First-principles data

PET-OMAD-S (machine-learned potential) gives the zirconium hafnium carbide ZrHf2C3 in #71 (remark: without LO-TO splitting) a highest optical phonon frequency at Γ of 614 cm⁻¹.
hybrid DFT (HSE06) gives Mg5I2O12 in R-3 a computed lowest direct bandgap of 4.05 eV.
DFT (r2SCAN) predicts that the hafnium zirconium nitride Hf3ZrN4 in #187 has an elastic stiffness coefficient c44 of 128.4 GPa, a Poisson's ratio (Voigt–Reuss–Hill average) of 0.241, a polycrystalline P-wave velocity of 6.426 km s⁻¹, a polycrystalline shear wave velocity of 3.751 km s⁻¹ and a Debye temperature from elastic wave velocities of 545.2 K.
r2SCAN+rVV10 gives AuBr2Cl in #12 a density of 5.44 g/cm3 and a cohesive energy of 2.25 eV per atom.
DFT (r2SCAN) predicts that L12 In3Y (at p = 8 GPa) has an EPC constant λ of 0.418 and a 300 K electron mean free path of 12.58 nm.
PBEsol+DMFT at 600 K, paramagnetic predicts that the cesium iron oxide CsFeO2 in #92 (double counting: following, kelvin: 600) has an E_g (DMFT, paramagnetic) of 3.8 eV, a DMFT long-time local moment along one axis in the paramagnetic state, maximum over sites of 4.6 Bohr magnetons and a maximum DMFT instantaneous local moment √⟨m_z²⟩ of 4.66 Bohr magnetons.
DFT (PBE) gives the Ta-Ir compound TaIr in #51 a mean atomic volume of 16.1 Å3/atom. Experimentally, it has a volume of 15.47 Å³/atom (diffraction).
PBE+D3(BJ) gives a sheet of BiSb3Se3Te3 in #6 (3-layer slab) a cleaving energy of 0.46 J/m².
DFT (PBEsol) gives WMoN2 in Pmm2 a lowest zone-center optical phonon frequency (negative if imaginary) of 111.7 cm⁻¹.
HSE06+D3 gives the lanthanum bismuth sulfide LaBiS3 in #63 a computed lowest direct bandgap of 1.68 eV, a density of 6.08 g/cm3 and a decomposition energy (negative if stable) of 41 meV atom⁻¹.
PBE+D3(BJ) gives Cs4MgAs2Cl12 in R-3m (+0.5% biaxial strain in the (10-10) plane) (remark: doubtful) a CBM effective mass of 0.55 m₀.
an optimally tuned hybrid with spin-orbit coupling gives RbSc(SO4)2 in P-3 a computed bandgap energy of 9.36 eV.
DFT (PBE) gives the Hf-Zr-Al compound HfZr2Al in #123 a mean atomic volume of 20.8 Å3/atom.
r2SCAN+rVV10 gives Ga2Se3 (digallium triselenide) in #160 a computed E_g (freestanding monolayer) of 1.45 eV.
r2SCAN+rVV10 gives K2Pd3Te4 in R-3m (remark: without LO-TO splitting) a highest optical phonon frequency at Γ of 217 cm⁻¹.
r2SCAN+rVV10 predicts that MgAl2S4 in I-4 has a formation energy from the elements of -1.39 eV per atom.